Calculated properties

AgAlSe2 [P3m1] / r²SCAN / mean atomic volume 21 Å^3/atom [expt.: AgAlSe2 (I-42d): volume = 23.83 Å³/atom (diffraction)]
Na6Sr18ScRu5O36 [P-3] / r²SCAN / mean atomic volume 14 Å^3/atom
TaNi3 [P6_3/mmc] / MACE-MPA-0 (machine-learned potential) / mean atomic volume 12 Å^3/atom [expt.: TaNi3 (Pmmn): volume = 12.22 Å³/atom (diffraction)]
B19 TiPd [Pmma], uniaxial [001] strain of -1% / r²SCAN / mean atomic volume 15 Å^3/atom [expt.: unstrained TiPd (Pm-3m): volume = 16.08 Å³/atom (diffraction)]
RbAuC2 [P4/mmm], uniaxial [001] strain of -4.5% / vdW-DF-cx / mean atomic volume 25 Å^3/atom
Nb10CoRh [C2/m], biaxial ε∥ = -1.5%, (100) plane / r²SCAN / mean atomic volume 17 Å^3/atom
K2ScPuO4 [P2/m] / r²SCAN / mean atomic volume 15 Å^3/atom
Sr4PbO6 [R-3c] / MS2 / mean atomic volume 16 Å^3/atom